Calculated properties

## Ca4S3O (space group Pm-3m)
DFT-PBE results
vt (polycrystal): 4.073 km s⁻¹
elastic-constant Debye temperature TD: 483.4 K

## CsCl-type RuAl, 3 GPa
DFT-PBEsol results
theoretical band gap: 0.0 eV
experimental value: RuAl (Pm-3m) at ambient pressure: band gap 0 eV (metallic, no gap)

## WMoS2Te2 (space group Cm), sheet, 2 layers
r2SCAN+D3(BJ) results
energy of cleavage: 0.4 J m⁻²

## tetragonal LaOCl (space group P4/nmm)
DFT-PBEsol results
remark: without LO-TO splitting
highest-frequency Γ mode without LO–TO splitting: 461 cm^-1

## La2O2Se (space group P-3m1)
DFT (r2SCAN) results
electron effective mass: 1.00 m0

## NiSi (space group Pmmn)
DFT (r2SCAN) results
ρ: 6.37 g/cm^3
cohesive energy (E_coh): 5.07 eV/atom
density of states at the Fermi level: 0.252 per eV per atom
experimental value: NiSi (Pnma): density 5.92 g/cm³

## ordered Ta0.5Nb0.5Mo (space group Fm-3m), in the TaWMo2 lattice
DFT (r2SCAN) results
resistivity ρ at 300 K: 4 micro-ohm cm

## Ra4TiSi3O12 (space group Pm)
hybrid DFT (HSE06) results
theoretical direct band gap: 5.74 eV
ρ: 6.39 g/cm^3
energy relative to competing phases: 82 meV per atom

## TaCoSi (space group Pnma)
r2SCAN+rVV10 results
volume per atom: 13 Å^3/atom

## ScSbO4 (space group Cmmm)
DFT (r2SCAN) results
theoretical band gap: 2.4 eV

## Ba2AgO2Cl2 (space group I4/mmm)
DFT (r2SCAN) results
ρ: 5.37 g/cm^3
energy relative to competing phases: -36 meV per atom
cohesive energy (E_coh): 4.41 eV/atom
density of states at the Fermi level: 0.10 per eV per atom

## AlWO4 (space group C2/m)
DFT (r2SCAN) results
theoretical direct band gap: 0.73 eV

## ordered HfSi0.5Ge1.5N4 (space group Cm)
DFT-PBE results
remark: doubtful: it includes the strain energy of another functional's geometry
formation energy from the elements: -0.6 eV/atom

## TaVC (space group P3m1)
DFT (r2SCAN) results
bulk modulus B0: 250 GPa

## Ba3CdF8 (space group Pm-3m)
DFT (LDA) results
ε∞ (isotropic average): 2.580
directionally averaged long-wavelength refractive index: 1.606
birefringence Δn (ne − no): 0.000

## Ti2MoCN2 (space group P3m1)
PET-OMat-S (machine-learned potential) results
C44: 132.7 GPa
VRH Poisson's ratio: 0.291
longitudinal sound speed in the polycrystalline material: 8.284 km s⁻¹
vt (polycrystal): 4.498 km s⁻¹
elastic-constant Debye temperature TD: 694.5 K

## Na6OS2 (space group R-3)
DFT (r2SCAN) results
volume per atom: 21 Å^3/atom

## BaCeCl3F3 (space group P-6)
DFT (r2SCAN) results
net spin moment: 0.0 Bohr magnetons per atom

## hexagonal WC (space group P-6m2)
DFT (LDA) results
density of electronic states g(E) within roughly 0.2 eV on either side of the Fermi level: 0.149 states/eV per atom

## Cs2Zn3S4 (space group Ibam)
hybrid DFT (HSE06) results
formation energy from the elements: -1.1 eV/atom

## PbO (space group Pmn21), two-dimensional crystal, 1 ML
DFT (LDA) results
remark: doubtful
energy of cleavage: 0.3 J m⁻²

## LaPd2 (space group P6/mmm)
DFT-PBEsol results
formation energy from the elements: -0.7 eV/atom

## BeThN2 (space group I-42d)
r2SCAN+rVV10 results
electron effective mass: 0.85 m0

## Li2CaGeO4 (space group I-42m)
DFT (LDA) results
remark: doubtful: it includes the strain energy of another functional's geometry
formation energy from the elements: -2.7 eV/atom

## NaO3 (space group Imm2)
DFT (r2SCAN) results
ρ: 2.26 g/cm^3
energy relative to competing phases: 31 meV per atom
cohesive energy (E_coh): 3.02 eV/atom

## Ba2LaNbO6 (space group C2/m)
hybrid DFT (HSE06) results
theoretical direct band gap: 4.67 eV

## ordered W0.5Mo0.5S0.5Te1.5 (space group C2/m), two-dimensional crystal, 1 ML
DFT-PBE results
remark: doubtful
CBM depth below vacuum: 3.4 eV

## GeS (space group Pca21)
hybrid DFT (HSE06) results
theoretical direct band gap: 1.34 eV
experimental value: GeS (Pnma): smallest direct gap 1.59 eV (single crystal, 295 K, photoreflectance)

## ScAg2Al (space group Fm-3m)
DFT-PBEsol results
remark: without LO-TO splitting
highest-frequency Γ mode without LO–TO splitting: 239 cm^-1

## B4PN3 (space group P-43m)
DFT-PBE results
static relative permittivity: 8

## stannite-type Cu2HgSnSe4
DFT (LDA) results
theoretical gap between the highest occupied and lowest unoccupied levels: 0.000 eV

## SrYAl2Si2 (space group P63/mmc)
PBEsol with the coupling to phonons results
Sommerfeld coefficient: 6.07 mJ/(mol K²)